First-principles data

crystal & space group & system & method & remark & result & measured \\
\hline
Cs13Ag5F19 & P-1 & - & r²SCAN & - & density ρ 4.90 g/cm³; E_hull (compound itself excluded from the hull) 48 meV atom⁻¹; cohesive energy 3.43 eV per atom & - \\
Sc3PS3 & Pm-3m, no. 221 & - & HSE06 & - & calculated direct band gap 0.48 eV & - \\
2H-tungsten diselenide & - & +0.8% uniaxial strain along [1-100] & vdW-DF-cx & - & calculated E_g (direct) 1.510 eV & unstrained WSe2 (2H, P63/mmc): smallest direct gap = 1.78 eV (single crystal, 117 K, A exciton series limit, n = 2 to 5, thickness above 200 nm, exciton absorption series) \\
PdCoF4 & I41md, no. 109 & - & r2SCAN+U & - & net magnetic moment μ 0.00 μB per atom & - \\
Cs2CuS2H & C2/m, no. 12 & - & HSE06 & - & calculated E_g 2.65 eV & - \\
PtCuAl2 & P-6m2 & - & r²SCAN & doubtful & Fermi velocity averaged over the Fermi surface 6.996 10⁵ m/s & - \\
NbSn13 & P4/m & - & r²SCAN & the magnetic order is undecided & maximum local magnetic moment 0.27 Bohr magnetons; magnetization 0.01 T; abs(P(E_F)) 1 %; energy gain of the FM state over the most stable alternative spin configuration 1 meV per magnetic atom & - \\
PbPt8Pd & I4/mmm, no. 139 & - & r²SCAN & - & density ρ 19.48 g/cm³; E_hull (compound itself excluded from the hull) 22 meV atom⁻¹; cohesive energy 5.30 eV per atom; density of states at the Fermi level 1.09 per eV per atom & - \\
cristobalite-type germanium dioxide & P41212, no. 92 & - & PBEsol & doubtful & mean linear thermal expansivity at 300 K 14.29 10⁻⁶/K; overall Grueneisen parameter (T = 300 K) 0.388 & GeO2 (amorphous): linear thermal expansion coefficient = 7.7 10⁻⁶/K (300 to 500 K, glass, below Tg); GeO2 (rutile, P42/mnm): Grüneisen parameter = 1.166 (293 K, thermal, from Hill average bulk modulus, ultrasonic pulse) \\
BP, doped with 10^18.63 cm⁻³ Be, grown at 1100 °C with anion share 1 & - & - & r2SCAN & - & base-10 logarithm of the hole concentration per cm³ 18.40; acceptor binding energy 0.0727 eV; log₁₀ of the solubility C_sol in cm⁻³ 18.22; chemical-potential supersaturation 0.141 eV & - \\
Al2TeS2 & I41md, no. 109 & - & HSEsol & - & atomic volume 24.8 Å³/atom & - \\
AlB2-type magnesium diboride & P6/mmm, no. 191 & - & r²SCAN & - & phonon-limited basal-plane resistivity at 300 K 6.639 micro-ohm cm; phonon-limited resistivity along the c axis at 300 K 6.168 micro-ohm cm; total EPC strength λ 0.684; electron mean free path (EMFP) at 300 K 18.52 nm & resistivity = 9.6 μΩ cm (polycrystal, 300 K), resistivity = 16 μΩ cm (single crystal, 270 K, approximate), electron–phonon coupling constant = 0.9 (by McMillan's formula, from measured Tc and average phonon energy, mu* = 0.1 assumed) \\